In experiments on Cs2S2O6 (P63mc), the Debye temperature is 180.2 K (hexagonal, 293 K, from elastic constants, Hill average of room-temperature constants). r2SCAN gives Cs₂S₂O₆ (P6₃mc) a high-frequency edge of the phonon DOS of 1270 cm-1, a highest zone-center longitudinal optical phonon frequency of 1270 cm-1, an arithmetic mean of the phonon frequencies of 418 cm-1, a Debye temperature θD from the average phonon frequency of 801 K, a maximum phonon gap width Δω_max of 288 cm-1 and a zero-point energy (ZPE) of 77.7 meV atom⁻¹.
r2SCAN predicts that Nb₈Ga (Fmmm) has an unscreened free-carrier plasma energy ħω_p of 3.74 eV, a lowest of the three principal unscreened plasma energies of 3.23 eV, a lowest-energy plasmon of 13.72 eV, a quasi-static Q_LSPR (−ε1/ε2) at 633 nm of 0.48, a solar energy absorption of an opaque layer of 31 % and a T_lum (film thickness 10 nm) of 21 %.
r2SCAN+rVV10 gives Cs₂KScBr₆ (Fm-3m) a number of electrons in occupied 5p states per Cs atom of 6.0, a Cs 5p-band center vs. VBM (occupied states) of -6.72 eV, a number of electrons in occupied 3p states per K atom of 6.0, a K 3p-band center vs. VBM (occupied states) of -11.66 eV, a number of electrons in occupied 3d states per Sc atom of 1.6 and a number of electrons in occupied 4p states per Br atom of 5.6.
r2SCAN gives Ag₂ZrTeO₆ (R-3) a compression modulus of 177 GPa.
r2SCAN predicts that the (010) surface of Mg2WO5 (Cmcm) (ending in 2 O over 2 Mg, from the bulk band edges) has a surface ionization energy of 7.39 eV.
r2SCAN predicts that half-Heusler TbPtSb (at 300 K) has a percentage ratio of third-order to harmonic forces under classical thermal sampling of 16, a percentage contribution of four-phonon processes to the scattering of heat-carrying phonons of 8 and a percentage of lattice thermal conductivity from wave-like tunnelling of 1.
r2SCAN + spin-orbit coupling predicts that Ag₃SbS₄ (I-42m) (remark: The undoped crystal's own electrons and holes change the coefficient by 10 μV/K or more up to 10¹⁹ per cm³ at 600 K and up to 10¹⁹ at 900 K, and the second set's often at heavier doping and lower temperature too. Those values, of which some even have their sign reversed, hang on the gap, and on giving electrons and holes the same relaxation time. r2SCAN usually makes a gap too narrow. HSE06 gives these bands a gap of 1.16 eV) has an undoped electrical conductivity over relaxation time at 300 K of 0.00021 ×10¹⁸ per Ω m s, an undoped electrical conductivity over relaxation time at 600 K of 0.064 ×10¹⁸ per Ω m s and an undoped electrical conductivity over relaxation time at 900 K of 0.52 ×10¹⁸ per Ω m s.
In experiments on Ti (P63/mmc), the volume is 17.64 Å³/atom (diffraction). r2SCAN gives Ti (Pm-3n) (remark: doubtful) a cell volume per atom of 17.7 Å³/atom.
r2SCAN predicts that Sr₂CaPd (Cmcm) has a bulk resistivity times mean free path along the axis where the product is largest of 63.7 ×10⁻¹⁶ Ω m².
r2SCAN+rVV10 with HSE06 band edges gives magnesium replacing copper (MgCu) in KCu₂NbSe₄ (Ama2) (site 4a at 0 0 0.26, in the growth that favours it most) a defect formation energy E^f for a mid-gap Fermi level of 1.43 eV.
a fit to the RPA's screening (on r2SCAN's bands) gives TiGeO4 (Cmmm) a range-separation parameter of the model dielectric function of 1.47 Å⁻¹.
r2SCAN gives AlTi₂V₂S₈ (Imm2) a single-crystal elastic constant C11 of 128 GPa, a single-crystal elastic constant C12 of 33.3 GPa, a single-crystal elastic constant C13 of 48.1 GPa, a single-crystal elastic constant C22 of 140 GPa, a single-crystal elastic constant C23 of 48.5 GPa and a single-crystal elastic constant C33 of 113 GPa.
r2SCAN+rVV10 gives Fddd TiGe2(010) on I41/a SrAu2O4(110) (remark: this method failed a lab check: work of separation) a W_sep of 3.59 J/m².
r2SCAN+rVV10 with HSE06 band edges gives a hydrogen interstitial (Hᵢ) in HgIn₄As₄Se (R3m) (in the growth that favours it most) a formation energy (charge +1, Fermi level at VBM) of 0.90 eV and a formation energy (charge 0, Fermi level at VBM) of 1.20 eV.
In experiments on Y (P63/mmc), the longitudinal speed of sound is 4280 m/s (α), the transverse speed of sound is 2420 m/s (α) and the Debye temperature is 214 K (approximate value). r2SCAN+rVV10 gives alpha-Y a longitudinal sound speed cl of 4.26 km/s, a transverse acoustic velocity of 2.55 km/s and a θ_Debye of 261 K.
r2SCAN gives VCo2Ni5 (Fmm2) a V-3d N(EF) per eV per V atom of 1.02, a Co-3d N(EF) per eV per Co atom of 1.03 and a Ni-3d N(EF) per eV per Ni atom of 0.86.